Calculated properties

Hf₅N₄ in R3̄m, rhombohedral by r²SCAN -> calculated band-gap energy 0.00 eV
NaMnI₄ in C2/m, monoclinic by r²SCAN+U+rVV10 -> E_f -0.81 eV/atom
C₆H₈Te₄ in P1, triclinic, at 4 GPa by HSE06+D3(BJ) -> average electron effective mass 0.74 mₑ
ordered Hg₀.₂₅Cd₀.₇₅S in P4̄3m, cubic, lithium-for-mercury substitution (Li_Hg) by DD-RSH-CAM (remark: further charges may be stable) -> (-1/+1) CTL above the VBM 0.57 eV, (-1/+1) CTL below the CBM 1.54 eV
Rb₂WI₆ in I4/m, tetragonal by r²SCAN+U+rVV10 -> average electron effective mass 2.60 mₑ
Cu₂ZnSiTe₃S in Cm, monoclinic by r²SCAN -> electron Fröhlich coupling constant 0.205, e⁻ polaron binding energy 5.7 meV, electron effective mass including polaronic renormalisation 0.26 mₑ, Fröhlich electron-phonon coupling parameter for holes 0.277, h⁺ polaron binding energy 7.6 meV, polaron-renormalised hole mass 0.35 mₑ
InGa2BAs4 in R3m, -2.4% biaxial strain in the (0001) plane, other dimensions held by r²SCAN+D3(BJ)+SOC (remark: doubtful: the gap is so narrow that the bands may be crossed or inverted) -> calculated minimum vertical band gap 0.086 eV
PdCu₄Zn₁₅ in P4/mmm, tetragonal by r²SCAN -> average volume per atom 13.2 Å³/atom
GdScO3 in Pnma, -1% uniaxial strain along [001] by MACE-MPA-0 (machine-learned potential) -> average volume per atom 12.7 Å³/atom [experiment: unstrained GdScO3 (Pnma): volume 12.47 Å³/atom (diffraction)]
MgZr₂Rh₃ in P4/mmm, tetragonal by r²SCAN -> average volume per atom 16.9 Å³/atom
Ti₃InN in Cmmm, orthorhombic by r²SCAN -> E_f -0.97 eV/atom
monoclinic HfO₂, oxygen–sulfur defect pair (Oᵢ–S_O) by r²SCAN (remark: S_O–O_i(+2) has rearranged away from the named sites; S_O–O_i(0) has rearranged away from the named sites) -> (0/+2) CTL above the VBM 2.13 eV
CsAgPb₂Cl₇ in I4̄m2, tetragonal by r²SCAN+rVV10 -> L* 38, redness (a*) 2, CIELAB yellow-blue coordinate b* -3, C* value in CIELAB color space 3
TiMn₂Ga₃, (100)-oriented film, thickness ≈ 8 Å, indexed as {110} in the underlying tetragonal cell by r²SCAN (remark: doubtful) -> magnetic moment per atom 0.97 Bohr magnetons per atom
Li₂NiSiO₄ in Pc, monoclinic by r²SCAN+U -> average volume of lithium atoms by Bader partitioning 3.0 Å³, average volume of nickel atoms by Bader partitioning 10.9 Å³, average volume of silicon atoms by Bader partitioning 2.8 Å³, average volume of oxygen atoms by Bader partitioning 15.4 Å³
La12Co5Bi in Immm by r²SCAN -> T_ord (mean field) 321 K, Curie-Weiss temperature θCW 265 K